DFT results

At the r²SCAN level, ordered Sr0.5Ca0.5RuO3 in Pmc2_1, No. 26 shows an energy above hull of 11 meV/atom, a cohesive energy of 5.40 eV/atom, a states at Fermi level of 0.29 per eV per atom, an unenhanced Sommerfeld coefficient of 3.45 mJ/(mol K²) and a density of 6.01 g/cm³.

At the r²SCAN level, Ba2Ag15Sn2 in R-3m, No. 166 shows an energy above hull of 79 meV/atom, a cohesive energy of 2.93 eV/atom, a states at Fermi level of 0.38 per eV per atom, an unenhanced Sommerfeld coefficient of 16.9 mJ/(mol K²), a density of 8.74 g/cm³ and a formation energy with spin-orbit coupling of -0.105 eV/atom.

At the r2SCAN+rVV10 level, amorphous SiN:H (41 at.% Si, 21 at.% N and 38 at.% H, mass density 2.170 g cm⁻³) (remark: a learned potential made the glass) shows a vibrational entropy at 300 K of 1.34 k_B per atom and a zero-point energy of 143 meV/atom.

At the r²SCAN level, Co3Pd in Pm-3m shows an energy above hull of 56 meV/atom, a cohesive energy of 4.52 eV/atom, a states at Fermi level of 0.73 per eV per atom, an unenhanced Sommerfeld coefficient of 6.88 mJ/(mol K²) and a density of 9.79 g/cm³.

According to r2SCAN+U, delafossite CoPdO2 has a vibrational entropy (50 K) of 2.8 J/(mol K), a vibrational entropy (100 K) of 13.2 J/(mol K), a vibrational entropy (200 K) of 38.8 J/(mol K), a vibrational entropy (298 K) of 62.8 J/(mol K), a vibrational entropy (600 K) of 119.6 J/(mol K) and a vibrational entropy (1000 K) of 167.2 J/(mol K).

According to r²SCAN, BaNiSn2 in R-3m has an energy above hull of 53 meV/atom, a cohesive energy of 3.80 eV/atom, a states at Fermi level of 0.41 per eV per atom, an unenhanced Sommerfeld coefficient of 3.84 mJ/(mol K²), a density of 6.63 g/cm³ and a formation energy with spin-orbit coupling of -0.492 eV/atom.

According to r²SCAN, Mg2Pd4AuBi in R-3m has an energy above hull of 62 meV/atom, a cohesive energy of 3.66 eV/atom, a states at Fermi level of 0.35 per eV per atom, an unenhanced Sommerfeld coefficient of 6.64 mJ/(mol K²), a density of 10.71 g/cm³ and a formation energy with spin-orbit coupling of -0.448 eV/atom.

At the r2SCAN, harmonic, at constant volume level, TaP in I4_1md, No. 109 shows a harmonic heat capacity at 298 K by r2SCAN of 43.2 J/(mol K).

At the r²SCAN level, CaRh4As3 in P4/mmm, No. 123 shows an energy above hull of 38 meV/atom, a cohesive energy of 4.80 eV/atom, a states at Fermi level of 0.40 per eV per atom, an unenhanced Sommerfeld coefficient of 7.60 mJ/(mol K²) and a density of 8.32 g/cm³.

At the harmonic phonons in HSE06 (as a correction to r2SCAN's) level, BeGa2O4 in P2_1/m, No. 11 shows a vibrational entropy at 298 K by HSE06 of 108.5 J/(mol K), a harmonic heat capacity at 298 K by HSE06 of 117.6 J/(mol K), a ratio of the lowest phonon gap's upper edge to its lower (1 if there is no gap) by HSE06 of 1, a highest phonon at Γ without the LO shift by HSE06 of 870 cm⁻¹, a most imaginary phonon (negative, or 0 if there is none) by HSE06 of 0 cm⁻¹ and a lowest optical phonon at Γ (negative if imaginary) by HSE06 of 80 cm⁻¹.

At the r²SCAN level, La2RhIr4Ge3 in P-4m2, No. 115 shows an energy above hull of 69 meV/atom, a cohesive energy of 6.10 eV/atom, a states at Fermi level of 0.45 per eV per atom, an unenhanced Sommerfeld coefficient of 10.6 mJ/(mol K²), a density of 12.15 g/cm³ and a formation energy with spin-orbit coupling of -0.747 eV/atom.

At the r²SCAN level, YPdAsO in P4/nmm, No. 129 shows an energy above hull of 77 meV/atom, a cohesive energy of 5.48 eV/atom, a states at Fermi level of 0.37 per eV per atom, an unenhanced Sommerfeld coefficient of 3.52 mJ/(mol K²) and a density of 7.08 g/cm³.

According to r²SCAN, Mg3Ir3Cu2B in P-62m, No. 189 has an energy above hull of 54 meV/atom, a cohesive energy of 4.85 eV/atom, a states at Fermi level of 0.37 per eV per atom, an unenhanced Sommerfeld coefficient of 7.83 mJ/(mol K²), a density of 10.95 g/cm³ and a formation energy with spin-orbit coupling of -0.340 eV/atom.

At the PET-OMAD-S (machine-learned potential) level, HfSH2 in R3m, No. 160 shows a lowest optical phonon at the zone centre (negative if imaginary) of 277.7 cm⁻¹, a mean linear thermal expansion coefficient at 300 K of -0.353 10⁻⁶/K, a thermal expansion coefficient across the c axis at 300 K of 0.113 10⁻⁶/K, a thermal expansion coefficient along the c axis at 300 K of -1.283 10⁻⁶/K, a mean Grüneisen parameter at 300 K of -0.067 and a heat capacity at constant pressure at 300 K of 54.08 J/(mol K).

According to r²SCAN, PtSn alloyed with In at 3 of 10 Sn positions has a volume change on forming from the elements of -4.49 %, a heat of formation of -0.667 eV/atom and an energy above competing phases of -0.021 eV/atom.

According to r²SCAN, Y4BS3 in Cmmm, No. 65 has an energy above hull of 9 meV/atom, a cohesive energy of 5.82 eV/atom, a states at Fermi level of 0.25 per eV per atom, an unenhanced Sommerfeld coefficient of 4.72 mJ/(mol K²) and a density of 4.58 g/cm³.

According to r2SCAN+U, KTl2UI6 in R3 has an isochoric heat capacity (50 K) of 191 J/(mol K), an isochoric heat capacity (100 K) of 231 J/(mol K), an isochoric heat capacity (200 K) of 244 J/(mol K), an isochoric heat capacity (298 K) of 247 J/(mol K), an isochoric heat capacity (600 K) of 249 J/(mol K) and an isochoric heat capacity (1000 K) of 249 J/(mol K).

According to r²SCAN, PdAs3 in Im-3, No. 204 has an energy above hull of 49 meV/atom, a cohesive energy of 3.39 eV/atom, a states at Fermi level of 0.55 per eV per atom, an unenhanced Sommerfeld coefficient of 5.20 mJ/(mol K²) and a density of 6.69 g/cm³.

At the r²SCAN level, GaAl2P3 in C2221 shows a lowest optical phonon at the zone centre (negative if imaginary) of 107.0 cm⁻¹, a mean linear thermal expansion coefficient at 300 K of 3.802 10⁻⁶/K, a mean Grüneisen parameter at 300 K of 0.607, a heat capacity at constant pressure at 300 K of 125.34 J/(mol K) and an entropy at 298.15 K of 131.16 J/(mol K).

At the r²SCAN level, SrLaNi10 in Pmmm, No. 47 shows an energy above hull of 20 meV/atom, a cohesive energy of 4.46 eV/atom, a states at Fermi level of 0.72 per eV per atom, an unenhanced Sommerfeld coefficient of 20.4 mJ/(mol K²) and a density of 8.01 g/cm³.

At the r²SCAN level, CaPd4Ga2 in P4_2/mnm, No. 136 shows an energy above hull of 40 meV/atom, a cohesive energy of 4.17 eV/atom, a states at Fermi level of 0.37 per eV per atom, an unenhanced Sommerfeld coefficient of 6.09 mJ/(mol K²) and a density of 8.36 g/cm³.

At the r²SCAN level, La2CuAlS5 in Cmc2_1, No. 36 shows an isochoric heat capacity (50 K) of 54.0 J/(mol K), an isochoric heat capacity (100 K) of 122.4 J/(mol K), an isochoric heat capacity (200 K) of 184.5 J/(mol K), an isochoric heat capacity (298 K) of 204.3 J/(mol K), an isochoric heat capacity (600 K) of 219.6 J/(mol K) and an isochoric heat capacity (1000 K) of 222.3 J/(mol K).

According to PET-OMAD-S (machine-learned potential), scheelite-type KTcO4 has a lowest optical phonon at the zone centre (negative if imaginary) of 61.24 cm⁻¹, a mean linear thermal expansion coefficient at 300 K of 43.08 10⁻⁶/K, a mean Grüneisen parameter at 300 K of 1.514, a heat capacity at constant pressure at 300 K of 122.46 J/(mol K) and an entropy at 298.15 K of 165.90 J/(mol K). Experimentally, KTcO4 (I41/a) has a heat capacity of 123.3 J/(mol K) (298.15 K, low-temperature calorimetry) and a standard entropy of 164.8 J/(mol K) (298.15 K, low-temperature calorimetry).

According to r²SCAN, ordered Mg0.4Zn0.6Se0.2S0.8 in I-4m2, No. 119 has an isochoric heat capacity (50 K) of 11.6 J/(mol K), an isochoric heat capacity (100 K) of 25.2 J/(mol K), an isochoric heat capacity (200 K) of 40.0 J/(mol K), an isochoric heat capacity (298 K) of 44.8 J/(mol K), an isochoric heat capacity (600 K) of 48.6 J/(mol K) and an isochoric heat capacity (1000 K) of 49.4 J/(mol K).